First-principles data

| crystal | symmetry | system | method | remark | volume [Å³ per atom] | expt. |
|---|---|---|---|---|---|---|
| alpha-cristobalite SiO2 | P41212 | +3% uniaxial strain along [001] | r2SCAN-L | - | 14.4 | unstrained SiO2 (P41212): volume 14.27 Å³/atom (diffraction) |
| AuCuSe | Cmcm, orthorhombic | - | SOGGA11 | - | 20.2 | - |
| CsKZn2P2 | P-3m1 | - | r2SCAN meta-GGA | - | 26.2 | - |
| Zr8C7 | Fm-3m, cubic | - | r2SCAN meta-GGA | - | 13.9 | - |
| Mn3ZrS5 | C2/m, monoclinic | - | r2SCAN+rVV10 | - | 19.1 | - |
| HfAl3C3Si | R3m, rhombohedral | - | DFT (PBEsol) | - | 12.1 | - |
| Y3InO6 | Ia-3 | - | r2SCAN meta-GGA | - | 14.5 | - |
| LiSc2VN4 | C2/m | no spin | r2SCAN meta-GGA | - | 11.6 | - |
| Mg5Sn2Se3I8 | P-3m1, trigonal | - | r2SCAN+rVV10 | - | 31.1 | - |
| Sr2CoAuO | P4/mmm, tetragonal | - | r2SCAN meta-GGA | - | 20.6 | - |
| CaYCuS3 | Pnma, orthorhombic | - | r2SCAN meta-GGA | - | 19.8 | - |
| Pd2CuSn | Pmmn, orthorhombic | - | r2SCAN meta-GGA | - | 15.4 | - |
| CuInS2 | Aem2, orthorhombic | - | DFT (PBEsol) | doubtful: it relaxed to a cell whose proportions differ from the given one's by over 8% | 20.8 | CuInS2 (I-42d): volume 21.20 Å³/atom (diffraction) |
| TaTi3Si4 | Pm, monoclinic | - | WC | - | 14.7 | - |
| CoCu2Sn4 | C2/m, monoclinic | - | DFT (PBEsol) | - | 18.3 | - |
| Ce2CdO2Se2 | P42/nmc, tetragonal | - | r2SCAN meta-GGA | - | 21.6 | volume 21.54 Å³/atom (293 K, diffraction) |
| Li2AgSbBr6 | R3, rhombohedral | - | r2SCAN+rVV10 | - | 26.3 | - |
| Mg2Pb3S5 | R-3m, rhombohedral | +1% axial strain in the [1-100] direction | HSE06 hybrid DFT | - | 22.9 | - |
| C10H13BrO4S | P-1 | - | r2SCAN+rVV10 | - | 9.6 | - |
| Mo2Ge3 | I4/mmm, tetragonal | - | DFT (PBEsol) | - | 14.9 | - |
| C16H9NO2S | P-1, triclinic | - | r2SCAN+rVV10 | - | 10.6 | - |
| BaRuAgP | P4/nmm, tetragonal | - | r2SCAN meta-GGA | - | 23.5 | - |
| SrCaPt2Cd | Imm2, orthorhombic | - | HSE06 hybrid DFT | - | 23.9 | - |
| Mg5Ir2Cu | Pbam, orthorhombic | - | r2SCAN meta-GGA | - | 16.0 | - |
| Pr3(BO3)2Cl3 | P63/m, hexagonal | - | r2SCAN meta-GGA | - | 15.2 | - |
| Fr2AgBr4 | I4/mmm, tetragonal | - | r2SCAN+rVV10 | - | 37.3 | - |
| Ti3Ru2Cu | P4/mmm | +1.6% uniaxial strain along [001] | SG4 | - | 14.2 | - |
| C18H12CuIN6S2 | P-1, triclinic | - | r2SCAN+rVV10 | - | 12.2 | - |
| ScZr4Mg | Cmmm | - | r2SCAN meta-GGA | - | 23.4 | - |
| Y2Hf2O7 pyrochlore | - | - | r2SCAN meta-GGA | - | 13.0 | - |
| NdRuGe | P4/nmm, tetragonal | - | r2SCAN meta-GGA | - | 21.2 | - |
| HfTaW2C4 | C2/m, monoclinic | - | OFR2 | - | 11.0 | - |